DFT results

| Formula | Space group | Case | Theory | Remark | Result | observed |
|---|---|---|---|---|---|---|
| HfNi2GeO6 | R3 | - | r2SCAN+U | - | mean electron mass 8.90 m_e | - |
| tritin tetraoxide (Sn3O4) | P4_2/mbc | V_{O} center, 8g (0.33, 0.83, 0.25) | HSE | - | transition level above valence band (+2/+1) 0.60 eV; transition level below conduction band (+2/+1) 1.76 eV; transition level above valence band (+1/0) 0.70 eV; transition level below conduction band (+1/0) 1.66 eV; transition level above valence band (0/-1) 2.02 eV; transition level below conduction band (0/-1) 0.33 eV | - |
| Sc2Ba2O5 | Ima2 | - | r²SCAN | - | field gradient Vzz (Ba) 7.66 ×10²¹ V/m²; field gradient's asymmetry (Ba) 0.65; quadrupole coupling size (Ba) 43.7 MHz; highest NQR line (Ba) 23.4 MHz | - |
| SnMg2S4 | Pnma | Li_{Mg} center, Wyckoff 4c, x = 0.23, y = 0.25, z = 0.5, in the chemical potential limit that most favors the defect | r2SCAN with HSE06 band edges | further charges may be stable | formation energy with Fermi level at valence band top (charge +1) 0.50 eV; formation energy with Fermi level at valence band top (charge -1) 2.08 eV | - |
| calcium pyroselenite (CaSe2O5) | Pbca | F_{O} center, Wyckoff position 8c at (0.1, 0.52, 0.18) | DD-RSH-CAM | further charges may be stable | transition level above valence band (+1/0) 3.27 eV; transition level below conduction band (+1/0) 3.31 eV; transition level above valence band (0/-1) 4.28 eV; transition level below conduction band (0/-1) 2.31 eV | - |
| BaSrPt2Ni2 | Imm2 | - | r2SCAN+rVV10 | - | density of states within about 0.4 eV of the Fermi level 0.595 states/eV per atom; energy of mixing from SrPtNi and BaPtNi in the Imma structure 14.71 meV/atom | - |
| VCl3 | R-3 | - | HSE | - | calculated band gap 2.58 eV | VCl3 (R-3): band gap = 2.08 eV (film, 1 layer, 4.3 K, scanning tunnelling spectroscopy) |
| In4GaP4As | Imm2 | (010) surface, 8.2 Å film | MACE-MPA-0 (machine-learned potential) | - | surface energy 0.54 J/m2 | - |
| BaSe3 | P-421m | I on Se's site, site 4e at 0.19 0.69 0.48 | r2SCAN+rVV10 with HSE06 band edges | - | zero phonon line (hole capture at charge 0) 0.97 eV; relaxation energy (hole capture at charge 0) 0.45 eV; mean phonon energy (hole capture at charge 0) 12 meV; lower bound on the Huang Rhys factor (hole capture at charge 0) 37.3; classical barrier to nonradiative capture (hole capture at charge 0) 0.15 eV; emission peak if radiative (hole capture at charge 0) 0.52 eV | - |
| Ca3C3Se | Cmmm | - | r2SCAN shifted to the HSE06 gap | - | onset of direct absorption at 10 per μm 2.49 eV; efficiency of an ideal solar cell 0.5 μm thick by direct absorption 27.5 % | - |
| PbBa3Te4 | Pmmm | - | HSE | - | calculated least direct gap 2.21 eV | - |
| calcium boride (CaB6) | Pm-3m | - | revPBE+D3 | - | isotropic shear modulus 88.4 GPa; isotropic Young's modulus 223 GPa; isotropic Poisson's ratio 0.260; elastic constant C11 456 GPa; elastic constant C12 4.5 GPa; elastic constant C13 4.5 GPa | Young's modulus = 451.11 GPa (293 K) |
| Al7PAs2Sb4 | R3m | at 2 gigapascals | r2SCAN+D4 | - | hole mass (harmonic mean over directions) 0.299 m_e | - |
| Ir2Ti2Y | I4/mmm | (100) face, 6.3 Å slab | r²SCAN | - | mean distance to the nearest neighbour 2.567 Å; distance between the film's outermost nuclei 4.174 Å; shortest distance between two atoms 2.381 Å | - |
| ThSm2S5 | Pnma | - | r²SCAN | - | vibrational free energy (50 K) 33 meV/atom; vibrational free energy (100 K) 29 meV/atom; vibrational free energy (200 K) 11 meV/atom; vibrational free energy (298 K) -18 meV/atom; vibrational free energy (600 K) -150 meV/atom; vibrational free energy (1000 K) -383 meV/atom | - |
| ErMgSn | I4/mmm | - | r²SCAN | - | plasma energy 3.2 eV; root mean square Fermi speed 0.54 ×10⁶ m/s; states of both spins at Fermi level 0.34 per eV per atom; electron phonon coupling lambda 0.21; transport electron phonon coupling 0.22; phonon energy below which half of the transport coupling lies 15 meV | - |
| CrCs2Se3 | Cmcm | - | r2SCAN+rVV10 | - | calculated band gap 0.00 eV | - |
| barium fluorotitanate (BaTiF6) | R-3m | (11-20) face, 14.8 Å slab | vdW-DF3-opt2 | - | surface ionization energy 9.28 eV | - |
| HgScAu2Si2 | P-6m2 | - | r2SCAN+SOC | - | volume 18.3 Å³/atom | - |
| MnCu2Te2 | F-43m | - | r2SCAN shifted to the HSE06 gap | - | direct absorption at 589 nm 24 per μm; efficiency of an ideal solar cell 0.5 μm thick by direct absorption 30.8 % | - |
| I-42d CuAlSe2(110) on Fd-3m Si(110) | - | - | r2SCAN+rVV10 | - | work of separation 1.95 J/m²; shortest distance across 2.23 Å | - |
| Ti4Ga2NaKO12 | P-1 | - | G₀W₀@r2SCAN | - | calculated band gap by G0W0 5.43 eV | - |
| Cu3NiSr2Sb4 | P-4m2 | - | r²SCAN | - | calculated band gap 0.00 eV | - |
| Ca7H12At2 | P-6 | - | r²SCAN | - | hole mass (in the ab plane) 2.4 m_e; hole mass (along c) 1.0 m_e | - |
| hcp hafnium metal | - | dilute limit of Ag doping | r²SCAN | it replaces Hf | heat of solution from its element 0.48 eV; heat of solution at saturation 0.80 eV; change of volume -5.9 Å³ per solute atom | - |
| Ga2Ca3As4 | Pnnm | conduction-band electrons | HSE06 + SOC | - | Seebeck coefficient at 900 K (doping 1e+18 per cm³) -535 μV/K; Seebeck coefficient at 900 K (doping 1e+19 per cm³) -383 μV/K; Seebeck coefficient at 900 K (doping 1e+20 per cm³) -210 μV/K; Seebeck coefficient at 900 K (doping 1e+21 per cm³) -50 μV/K | - |
| GaInAg2Sr | Imm2 | - | r²SCAN | - | mean Bader basin volume (Sr) 20.4 Å³; mean Bader basin volume (Ag) 25.1 Å³; mean Bader basin volume (In) 25.3 Å³; mean Bader basin volume (Ga) 22.2 Å³ | - |
| PuNp6N12 | R-3 | - | r²SCAN | - | nearest neighbours (Np–N) 2.15 Å; nearest neighbours (Pu–N) 2.19 Å | - |
| 4H-SiC channel with an amorphous Si0.6Ga0.4O1.8 dielectric | - | - | r2SCAN with hybrid band edges | a learned potential made the glass; this method failed a lab check: barrier for electrons | electron barrier 0.872 eV | - |
| InCu2Ca | Pmma | (001) face, 21.5 Å slab | r²SCAN | - | mean distance to the nearest neighbour 2.653 Å; distance between the film's outermost nuclei 19.25 Å; shortest distance between two atoms 2.501 Å | - |
| GaLa2Si2 | Immm | - | r²SCAN | - | bulk modulus 66 GPa | - |
| BiSb3S6 | Pm | - | LDA | - | volume 23.3 Å³/atom | - |